Simulation summary

Q: What does r²SCAN+rVV10 give for the 119Sn Mössbauer spectrum of Pd4SnSb12 (space group Im-3)?
A: The Sn isomer shift relative to CaSnO₃ or SnO₂ is 3.19 mm/s and the Mössbauer quadrupole splitting of tin is 0.00 mm/s.

Task: estimate the r2SCAN meta-GGA result for Ti2MoNi (space group P4/mmm).
Answer: plasma energy ħω_p 4.54 eV, rms electron group velocity at EF 3.69 ×10⁵ m/s, bulk resistivity × electron mean free path 9.49 ×10⁻¹⁶ Ω m², lowest free-carrier plasma energy 3.80 eV, largest intraband plasma frequency 4.87 eV and figure of merit ρλ along the optimal transport axis 7.95 ×10⁻¹⁶ Ω m²

Q: What does PET-OMat-S (machine-learned potential) give for V₂Al₃ (space group P1̄)?
A: The cell volume per atom is 14.6 Å3/atom.

Task: estimate the r2SCAN meta-GGA result for Sr₂Cu₂TeO₆Br₂ (space group P2₁/c).
Answer: axial strain εa (%) at a volume strain of 1% 0.64, relative change in lattice constant b (%) for a volume expansion of 1% 0.08 and % change in c per 1% change in cell volume 0.28

Q: What does GGA-PBEsol give for GaSc2In3N6 (space group P3m1)?
A: The lowest optical-branch frequency at the BZ center (negative for an imaginary mode) is 64.59 cm⁻¹, the one-third of the trace of the high-frequency dielectric tensor is 9.572, the average κL at room temperature is 4.649 W m⁻¹ K⁻¹, the phonon thermal conductivity κph in the plane normal to c at room temperature is 5.165 W m⁻¹ K⁻¹, the isotopically pure lattice thermal conductivity κ_pure at room temperature, averaged over x, y and z is 4.655 W m⁻¹ K⁻¹ and the directionally averaged long-wavelength refractive index is 3.094.

Task: estimate the r2SCAN meta-GGA result for V₆CrFe₅ (space group Immm).
Answer: V 3d PDOS at EF (states/eV/V atom) 0.73, Cr 3d PDOS at EF (states/eV/Cr atom) 0.35 and Fe 3d PDOS at EF (states/eV/Fe atom) 0.39

Q: What does r²SCANh give for Sr₃Al₃TaSi₂O₁₄ (space group P321)?
A: The theoretical direct gap Eg^dir is 6.28 eV, the density ρ is 4.57 g/cm^3 and the decomposition energy (negative if stable) is -12 meV atom⁻¹.

Task: estimate the r2SCAN meta-GGA result for Ag₂AuIn (space group I4̄m2).
Answer: NN Ag–Ag separation 2.93 Å, NN Ag–Au separation 2.93 Å and NN Ag–In separation 2.93 Å

Q: What does r2SCAN meta-GGA give for V₆Cu₃Ag (space group Amm2)?
A: The density of states within about 0.4 eV of the Fermi energy is 0.749 states/eV per atom, the maximum zone-centre vibrational frequency of the computational cell is 313.1 cm⁻¹ and the formation energy referenced to the I4/mmm phases of V₃Ag₂ and V₃Cu₂ is 31.86 meV atom⁻¹.

Task: estimate the r2SCAN meta-GGA result for Co2RuInC (space group P4/mmm).
Answer: plasma energy ħω_p 2.52 eV, rms electron group velocity at EF 2.82 ×10⁵ m/s, bulk resistivity × electron mean free path 23.4 ×10⁻¹⁶ Ω m², lowest free-carrier plasma energy 2.18 eV, largest intraband plasma frequency 2.67 eV and figure of merit ρλ along the optimal transport axis 20.6 ×10⁻¹⁶ Ω m²

Task: estimate the r²SCAN+rVV10 with HSE06 band edges result for the F_O defect in WO₂Cl₂ (tungstyl chloride) (space group Pmc2₁) (at (0, 0.49, 0.48), Wyckoff 2a) (remark: further charges may be stable; Its formation energy is below zero at every Fermi level, so either the crystal takes up this defect in bulk, or a competing phase that would limit it isn't listed).
Answer: number of singly occupied orbitals in the +1 charge state 0.00 and number of singly occupied orbitals in the 0 charge state 1

Task: estimate the MACE-MPA-0 (machine-learned potential) result for CrTi₂MoN₄ (space group R3m).
Answer: G_VRH 97.36 GPa, Young's modulus (Voigt–Reuss–Hill average) 259.6 GPa, elastic tensor component C11 394.1 GPa, elastic tensor component C12 177.9 GPa, elastic tensor component C13 214.9 GPa and elastic tensor component C33 335.6 GPa

Task: estimate the r2SCAN meta-GGA result for YbPdSb (space group F-43m).
Answer: magnetization 0.077 T and electron spin polarisation at εF -82 %

Task: estimate the DFT-LDA result for LiNbO3-type zinc metagermanate (space group R3c) ((112̄0) biaxial strain, ε = -1.6%).
Answer: energy relative to the unstrained structure 5.783 meV atom⁻¹ and mean biaxial stress (tension positive) -6.285 GPa

Task: estimate the r2SCAN meta-GGA result for NdMnGe (space group P4/nmm).
Answer: formation energy -0.69 eV atom⁻¹

Task: estimate the r2SCAN meta-GGA result for a (110) slab of ε-dititanium nitride (3.5 Å thick).
Answer: density of states within about 0.2 eV of the Fermi energy 0.836 states/eV per atom

Q: What does r²SCAN with HSE06 band edges give for the Mo_V defect in tetragonal lanthanum orthovanadate (remark: further charges may be stable)?
A: The 0–0 transition energy for hole capture starting from charge state 0 is 3.61 eV, the reorganization energy for hole capture by the q = 0 defect is 1.13 eV, the average vibrational quantum for hole capture by a center of charge 0 is 85 meV, the lower-bound Huang-Rhys factor for capture of a hole by the defect with charge 0 is 13.4, the classical activation energy for non-radiative capture of a hole by the defect with charge 0 is 1.35 eV and the emission peak energy for radiative hole capture in charge state 0 is 2.47 eV.

In the lab, UO3 (Pm-3m) shows a density of 6.7 g/cm³ (δ, cubic). In the lab, UO3 (P21) shows a band gap of 2.17 eV (experimental value quoted from Idriss).
Task: estimate the HSE06 hybrid DFT result for UO3 (space group Pm-3m).
Answer: theoretical direct gap Eg^dir 3.65 eV and density ρ 6.85 g/cm^3

Task: estimate the GGA-PBEsol result for Cs₂K₂Mg₄SbAs₃ (space group I4mm) ((001) biaxial strain, ε = +1.5%).
Answer: lowest optical-branch frequency at the BZ center (negative for an imaginary mode) 50.45 cm⁻¹

Q: What does GGA-PBEsol give for RbRh₃O₆ (space group C2/m) (fixed RbCo₃O₆ cell)?
A: The mean nearest-neighbour distance is 2.035 Å and the mean bond length between the Rh site and its 6 nearest neighbours is 1.985 Å.

Q: What does GGA-PBEsol give for Rh substituting for Ga in zinc-blende GaN (space group F-43m) (1 in 16)?
A: The M_tot per cell is 2 μ_B and the largest local spin magnetic moment μ_spin is 0.913 μ_B.

Q: What does r2SCAN meta-GGA give for Cs₂K₂AgAuSb₂ (space group P1̄) (remark: doubtful)?
A: The one-third of the trace of the high-frequency dielectric tensor is 6.451 and the directionally averaged long-wavelength refractive index is 2.540.

Q: What does r2SCAN meta-GGA give for Ga vacancy in amorphous Ga2O3 (mean over sites, Fermi level at the valence band's top, against α-Ga) (remark: the same calculation in HSE06 failed its lab check; a learned potential made the glass)?
A: The defect formation energy (q = -1) is 8.25 eV, the defect formation energy (q = -2) is 9.57 eV and the defect formation energy (q = -3) is 10.76 eV.

Task: estimate the r²SCAN+rVV10 result for Cs₂CoVS₄ (space group Fddd).
Answer: a-axis electron effective mass 8.2 m0 and electron mass parallel to the c-axis 45 m0